When Hf (α, hcp, P63/mmc, 2 atoms per cell, 273 K) is measured, the volume of the conventional unit cell is 44.38 Å³.
When Rb2PtS2 (Immm, Z = 2, diffraction) is measured, the volume of the conventional unit cell is 263.3 Å³.